* Al2BaZn (R-3m): r2SCAN mean interband ε″ (800–2500 nm) 19
* La3O10Re2 (C2/m): r2SCAN net magnetic moment μ 0.00 μ_B/atom
* SiY2Zn5 (Cmcm): r2SCAN wavelength at the reflectance minimum 500 nm, reflectivity at the bottom of the spectral dip 48 %
* AlZn5 (Cmmm): r2SCAN intraband plasma frequency 11.15 eV, Fermi-surface rms average of v_F 15.7 ×10⁵ m/s, interconnect figure of merit ρλ 6.40 ×10⁻¹⁶ Ω m², minimum plasma energy ħω_p 10.81 eV, maximum plasma frequency 11.33 eV, resistivity–mean free path product along the best axis 6.17 ×10⁻¹⁶ Ω m²
* KN3O11Pu (C2/c): r2SCAN+U 2p-projected electron count per N site in the occupied bands 1.8, N 2p-band center vs. VBM (occupied states) -7.33 eV, 2p-projected electron count per O site in the occupied bands 4.4, O 2p-band center vs. VBM (occupied states) -2.71 eV
* C6H18N4O4 (P21/c): r2SCAN+rVV10 B_0 17 GPa
* RuAl3 (Cmcm): r2SCAN absorptive part of the interband relative permittivity at 0.5 eV 8.8, absorptive part of the interband relative permittivity at 0.75 eV 12, absorptive part of the interband relative permittivity at 1 eV 17, absorptive part of the interband relative permittivity at 1.25 eV 25, absorptive part of the interband relative permittivity at 1.5 eV 24, absorptive part of the interband relative permittivity at 2 eV 13
* C28H26N4S4 (P-1): r2SCAN+rVV10 C–H nearest-neighbor distance 1.09 angstrom, C–N nearest-neighbor distance 1.16 angstrom, NN C–C separation 1.37 angstrom, C–S nearest-neighbor distance 1.73 angstrom
* Pb6SSe3Te2 (P4mm): BLYP computed largest gap near E_F 0.561 eV, computed energy gap between occupied and unoccupied states 0.561 eV
* Ge3S4Sn (Pm), p-type conduction: r2SCAN with spin–orbit coupling (remark: The undoped crystal's own electrons and holes change the coefficient by 10 μV/K or more up to 10¹⁸ per cm³ at 900 K, and the second set's often at heavier doping and lower temperature too. Those values hang on the gap, and on giving electrons and holes the same relaxation time. r2SCAN usually makes a gap too narrow. HSE06 gives these bands a gap of 1.45 eV) 300 K Seebeck coefficient when doped to 1e+18 carriers per cubic centimeter 575 uV/K, 300 K Seebeck coefficient when doped to 1e+19 carriers per cubic centimeter 379 uV/K, 300 K Seebeck coefficient when doped to 1e+20 carriers per cubic centimeter 202 uV/K, 300 K Seebeck coefficient when doped to 1e+21 carriers per cubic centimeter 68 uV/K
* PdSnS2 (R-3m): PBEsol density ρ 6.605 g/cm3, mean nearest-neighbor separation 2.583 angstrom, unit-cell parameter a 3.777 angstrom, cell length c 17.66 angstrom, average distance from the S site to its 6 nearest neighbors 2.635 angstrom
* NiRhSnTi (I-4m2): r2SCAN Curie temperature (Tc) 241 K, mean-field estimate of the ordering temperature 278 K, Weiss temperature 278 K, magnon energy bandwidth 181 meV
* β-Al0.75Ga1.25O3/β-Al0.5In0.25Ga1.25O3 on β-Al0.5In0.25Ga1.25O3(−201): a dielectric-dependent hybrid with spin–orbit coupling (remark: this method failed a lab check: barrier for holes) E_v(β-Al0.75Ga1.25O3) - E_v(β-Al0.5In0.25Ga1.25O3) -0.248 eV
* ClGa3Ge3Na4O12 sodalite: r2SCAN ΔE_f -2.01 eV/atom
* monoclinic InSe (C2/m): r2SCAN+rVV10 density ρ 6.04 g/cm3, formation energy ΔE_cp relative to the most competing phases 14 meV per atom, atomisation energy per atom 3.31 eV/atom [observed: InSe (phase not stated): density 5.55 g/cm³]
* D022 Pt3V (I4/mmm): revTPSS volume per atom 14.4 Å^3/atom [observed: volume 14.58 Å³/atom (diffraction)]
* CSe2 (Pa-3), under 0.5 GPa pressure: LDA directional harmonic mean hole mass ⟨1/m_h*⟩⁻¹ 0.790 m_0
* GeN4SiZn2 (I-4), germanium vacancy: r2SCAN with HSE06 band edges (remark: further charges may be stable) (3+/4+) thermodynamic transition level above the valence band edge 0.69 eV, (3+/4+) thermodynamic transition level below the conduction band edge 3.32 eV, (2+/3+) thermodynamic transition level above the valence band edge 1.00 eV, (2+/3+) thermodynamic transition level below the conduction band edge 3.01 eV
* Sc2Ir2Zn (Immm), 193Ir Mössbauer spectrum: r2SCAN δ_IS (Ir, rel. to Ir metal) 1.57 mm/s
* Pb2S6Tl3U (C2/m): r2SCAN+rVV10 absolute local spin moment on U including SOC 1.11 μ_B
* MgMoO6Ta (P42nm), at a temperature of 300 K: r2SCAN+U lattice thermal conductivity 3.3 W/(m K), isotopically pure κ_ph 3.3 W/(m K), lattice contribution to the thermal conductivity with 100 nm grains 2.7 W/(m K), lattice component of thermal diffusivity 1.2 mm²/s, constant-volume volumetric heat capacity ρc_v 2.76 MJ/(m³ K), anharmonic phonon linewidth as a percentage of phonon frequency (weighted by heat capacity) 5.5
* Mg2N3Ta (C2/m): r2SCAN B_0 200 GPa
* BiGaO3 (P4mm): r2SCAN shifted to the HSE06 gap with spin–orbit coupling ordinary-ray index of refraction at a wavelength of 589 nm 2.50, c-axis refractive index at 589 nm 2.26
* S5SeSnZr2 (P3m1), under 3 GPa pressure: rVV10 (remark: without LO-TO splitting) maximum zone-center phonon frequency (no LO-TO splitting) 344 1/cm